DFT results

[r2SCAN+rVV10] niobium phosphide (NbP2) in No. 12: V/N = 16.0 Å^3/atom
[r²SCAN] Ba2SrAs2 in P-3m1, -1.5% biaxial strain in the (0001) plane: V/N = 36.3 Å^3/atom
[r²SCAN] intermetallic VCo2Rh in No. 123: V/N = 12.1 Å^3/atom
[r²SCAN] rutile SnO2 in No. 136, no spin: V/N = 12.1 Å^3/atom; vs experiment: SnO2 (P42/mnm): volume = 11.92 Å³/atom (diffraction)
[PBEsol] intermetallic Y2PaTc2 in No. 15: V/N = 22.3 Å^3/atom
[MEAM (force field)] B2 MnNi in No. 221, +2% uniaxial strain along [001]: V/N = 11.6 Å^3/atom; vs experiment: unstrained MnNi (Pm-3m): volume = 13.23 Å³/atom (diffraction)
[PET-OMAD-S (machine-learned potential)] VAu3 in P4/nmm: V/N = 16.0 Å^3/atom
[SevenNet-0 (machine-learned potential)] CuAs3O8 in No. 12: V/N = 14.3 Å^3/atom
[r²SCAN] intermetallic La2Pt3CuSn4 in No. 115: V/N = 22.5 Å^3/atom
[r²SCAN] strontium lanthanum oxide (SrLaO4) in No. 8: V/N = 16.1 Å^3/atom
[r²SCAN] intermetallic TcAg2Zn in No. 129: V/N = 15.7 Å^3/atom
[r²SCAN] Cs2SrAs2O7 in C2/c: V/N = 18.8 Å^3/atom
[r2SCAN+D3(BJ)-ATM] Mg2Ga2S2Se3 in P-3m1: V/N = 22.0 Å^3/atom
[r²SCAN] intermetallic KTiCd5 in No. 156: V/N = 24.2 Å^3/atom
[r2SCAN+rVV10] radium copper scandium selenide (RaCuScSe3) in No. 63: V/N = 24.6 Å^3/atom
[PET-OMat-S (machine-learned potential)] calcium platinum hydride (Ca2PtH4) in No. 139: V/N = 12.4 Å^3/atom
[PBEsol] ordered InP0.5As0.5 in No. 156, +2.4% biaxial strain in the (0001) plane: V/N = 27.7 Å^3/atom
[r2SCAN+rVV10] KCs2Sb2Cl9 in No. 164: V/N = 31.5 Å^3/atom
[PBEsol] ruthenium cobalt nickel silicide (Ru2CoNiSi4) in No. 65, +0.5% biaxial strain in the (010) plane: V/N = 11.7 Å^3/atom
[r2SCAN+U] strontium hafnium titanium oxide (Sr8HfTi7O24) in No. 107: V/N = 12.2 Å^3/atom
[r2SCAN+U+rVV10] rubidium manganese bromide (RbMnBr4) in No. 15: V/N = 29.8 Å^3/atom
[r²SCAN] Li2TaO3 in C2/m: V/N = 9.6 Å^3/atom
[r²SCAN] lithium copper sulfide (LiCu2S2) in No. 122: V/N = 15.4 Å^3/atom
[GFN1-xTB (tight binding)] Ge3SiC4 in P-6m2, -2% uniaxial strain along [11-20] (remark: doubtful: it relaxed to a cell whose proportions differ from the given one's by over 8%): V/N = 18.2 Å^3/atom